Formula, Space group, Case, Method, Remark, Result, expt.
PbBrCl, Pnma, -, r²SCAN's bands fitted to HSE06's (with spin-orbit coupling), -, input bandgap (HSE06+SOC) 3.69 eV, -
Rh₃BiO₆, Cmmm, calculated at 600 K, DFT (r2SCAN), -, phonon frequency below which 50% of the heat is carried 58 cm^-1; phonon frequency below which 90% of the heat is carried 233 cm^-1, -
"3C-Ag (110)/orthorhombic CaSnO₃ (100) stack, coincidence cell 3", -, -, r²SCAN+rVV10, -, d_min (film–substrate) 2.31 Å; interface dipole -0.452 eV, -
Ni₄YGe₂(301), P4₂/mnm, spin polarization neglected, DFT (r2SCAN), -, E_vac − E_F 3.99 eV, -
Al₄PtRuY₂, Amm2, -, DFT (r2SCAN), -, C11 148 GPa; C12 97.7 GPa; C13 52.6 GPa; C22 186 GPa; C23 68.3 GPa; C33 124 GPa, -
Bi₂Sr₄S, Cmce, -, r²SCAN+rVV10, -, mean Bader effective charge Q_B of Sr 1.41 e; mean Bader effective charge Q_B of Bi -2.04 e; mean Bader effective charge Q_B of S -1.57 e, -
InLiRbF₅, C2/c, -, r²SCAN shifted to the HSE06 gap, -, n at 589 nm along the indicatrix axis 18° from the crystallographic c axis 1.41; refractive index for 589 nm light polarised at an angle of 42° to the a-axis 1.41; index of refraction for b-polarized light (589 nm) 1.42, -
pyrite-type SiO₂, Pa-3, -, MS1, -, mean atomic volume 7.4 Å3/atom, SiO2 (P3221): volume 13.03 Å³/atom (diffraction)
Pb₂Rb₂AsP, P3m1, -, r²SCAN+rVV10, -, calculated energy gap 0.63 eV, -
RuBaF₆, R-3m, -, revTPSS, doubtful: it includes the strain energy of another functional's geometry, enthalpy of formation -2.57 eV atom⁻¹, -
chalcopyrite ZnGeSb2, I-42d, holes, r²SCAN with spin–orbit coupling, "The undoped crystal's own electrons and holes change the coefficient by 10 μV/K or more up to 10¹⁸ per cm³ at 300 K, up to 10¹⁹ at 600 K and up to 10²⁰ at 900 K, and the second set's often at heavier doping and lower temperature too. Those values, of which some even have their sign reversed, hang on the gap, and on giving electrons and holes the same relaxation time. r2SCAN usually makes a gap too narrow. HSE06 gives these bands a gap of 0.47 eV", peak thermoelectric power factor per relaxation time at room temperature 4.6 ×10¹⁰ W/(m K² s); peak thermoelectric power factor per relaxation time at 600 K 17 ×10¹⁰ W/(m K² s); peak thermoelectric power factor per relaxation time at 900 K 36 ×10¹⁰ W/(m K² s), -
Ga₃CoMn₂, P4/mmm, -, DFT (r2SCAN), -, calculated energy gap 0.00 eV, -
Ba₇SnB₆O₁₈, R-3, calculated at 300 K, DFT (r2SCAN), -, Λ_median of heat-carrying phonons 21 nm; median heat-carrier speed 2.1 km/s; median τ of heat-carrying phonons 7.7 ps, -
IrSc₂Ge₃, Cm, -, DFT (r2SCAN), -, DOS at the Fermi level 0.49 per eV per atom, -
ReBa₂O₅(001), Pnma, terminated by Ba over O, DFT (r2SCAN), "The ionisation energy lies outside the usual range, so it may be wrong", surface energy γ 0.41 J/m², -
3C-Ag (111)/hexagonal K₃Bi (0001) stack, -, -, r²SCAN+rVV10, this method failed a lab check: work of separation, ideal work of separation 0.620 J/m², -